Computed values

| formula | symmetry | case | theory | remark | result | measured |
|---|---|---|---|---|---|---|
| CrTcO4 | P21/c | - | r2SCAN+U | - | volume 10.4 Å³/atom | - |
| PbZnS2 | P-4m2 | in the unit cell of CdZnS2 | DFT (r2SCAN) | - | mean electron mass 0.43 m_e | - |
| salt of tartar | P63/mmc | - | DFT (r2SCAN) | - | energy of formation -1.90 eV/atom | K2CO3 (P21/c): formation enthalpy -1151 kJ/mol (298 K) |
| K2PbSnO3 | P21 | - | DFT (r2SCAN) | - | density 4.87 g/cm³; cohesive energy 3.82 eV/atom | - |
| Ir3Si | Pm-3m | in the unit cell of Ni3Si | revPBE | - | density of states within about 0.2 eV of the Fermi level 0.666 states/eV per atom | - |
| caesium trifluoride | R-3m | - | hybrid DFT (HSE06) | - | calculated least direct gap 4.10 eV | - |
| LiFe2F6 | C2 | start: HSE06 | spin-polarised G₀W₀@HSE06 | - | margin from the conduction edge up to the lowest empty d level by G0W0 from HSE06 0.00 eV | - |
| La13Sm3Mg4Cu4 | R3m | - | DFT (r2SCAN) | - | density 5.83 g/cm³; states at Fermi level 0.99 per eV per atom | - |
| K2Te2Se | Immm | - | r2SCAN+rVV10 | - | density 4.09 g/cm³; cohesive energy 2.72 eV/atom | - |
| Rb2PdC2 | P-3m1 | - | hybrid DFT (HSE06) | - | calculated band gap 2.44 eV | optical gap 2.77 eV (at the absorption edge's inflection point, at an unstated temperature, by diffuse reflectance, on a powder) |
| zircon-type yttrium orthoarsenate | I41/amd | - | HSE06@PBE | - | calculated band gap 5.71 eV | - |
| YFe2Rh3Sb3 | Imm2 | - | DFT (r2SCAN) | - | net moment 0.78 μB/atom | - |
| PdP2 | C2/c | - | PET-OMAD, quasi-harmonic to first order (on a structure that the potential relaxed and DFT didn't) | - | mean linear thermal expansion at 300 K by a learned potential 6.0 10⁻⁶/K; mean linear thermal expansion from 300 to 1000 K by a learned potential 6.9 10⁻⁶/K; mean Grüneisen parameter at 300 K by a learned potential 0.87 | - |
| δ-caesium tin iodide | - | - | r2SCAN+rVV10, averaged at 300 K | - | mean hole mass 1.07 mₑ | - |
| CuPt-ordered InGaSb2 (11-20) | - | 8.9 Å thin film | PW91 | doubtful: it includes the strain energy of another functional's geometry | surface energy 0.36 J/m2 | - |
| UMnSiN | P4/nmm | - | r2SCAN+rVV10 | - | volume 15.5 Å³/atom | - |
| GaAlAs2 | R-3m | - | DFT (PBEsol) | - | density 5.528 g/cm³; mean distance to the nearest neighbour 2.634 Å; lattice constant a 3.751 Å; lattice constant c 18.24 Å; mean distance from the As site to its 6 nearest neighbours 2.646 Å | - |
| Mg2Ti4C3O3 | P-3m1 | - | DFT (PBEsol) | - | density 4.60 g/cm³; states at Fermi level 0.17 per eV per atom | - |
| LaNi2P2 | I4/mmm | - | DFT (PBEsol) | - | resistivity times mean free path, ρλ (along c) 12.47 10⁻¹⁶ Ω m² | - |
| HfSiS | P4/nmm | - | PBEsol with the coupling to phonons | - | Sommerfeld coefficient γ 1.26 mJ/(mol K²) | - |
| La2CdAl3 | P63/mmc | - | DFT (r2SCAN) | - | energy of formation -0.48 eV/atom | - |
| zinc-blende InP | F-43m | +1.5% biaxial strain in the (111) plane, other dimensions held | WC | - | calculated smallest direct gap 0.318 eV | unstrained InP (sphalerite, F-43m): band gap 1.35 eV (at Γ) |
| RbTaSe3 | P63mc | - | r2SCAN+rVV10 | - | net moment 0.00 μB/atom | - |
| CsYCdSe3 | Cmcm | - | hybrid DFT (HSE06) | - | calculated band gap 3.10 eV | optical gap 2.54 eV (for light along the 11.1 Å axis, at an unstated temperature, by optical absorption, on a single crystal) |
| HgAuSBr | Pmma | - | HSE06+D3 | - | energy of formation -0.17 eV/atom | - |
| MgCdSn2O6 | R3 | Cd_Sn[0] (site 2 of 2), 40-atom simulation cell | DFT (PBEsol) | - | net spin moment of the cell 2 μB; largest spin moment on one atom 0.220 μB | - |
| gallium(III) antimonide | - | +2.25% uniaxial deformation along [111], cell otherwise fixed | DFT (PBE) | - | calculated band gap 0.00 eV | unstrained GaSb (cubic, F-43m): band gap 0.7 eV (300 K) |
| Ce3ThO8 | Cmmm | - | DFT (r2SCAN) | - | volume 13.7 Å³/atom | - |
| CuInSi2As4 | I-4 | - | HSE06 with spin-orbit coupling | - | calculated band gap 1.31 eV | - |
| cadmium(II) telluride | - | ε_biax = -2% in the (001) plane | Stillinger-Weber (force field) | - | energy relative to the unstrained cell 4.147 meV/atom; mean in-plane stress, positive in tension -0.983 GPa | - |
| ThSc2ZrSb2 | P2221 | - | r2SCAN+rVV10 | - | density 7.18 g/cm³; cohesive energy 5.17 eV/atom; states at Fermi level 0.459 per eV per atom | - |
| zirconium(IV) oxide | Pnma | - | r2SCAN+rVV10 | - | density 5.76 g/cm³; cohesive energy 7.67 eV/atom | ZrO2 (baddeleyite, P21/c): density 5.69 g/cm³ (specific gravity of pigment); ZrO2 (phase not stated): cohesive energy 7.573 eV per atom (heats of formation) |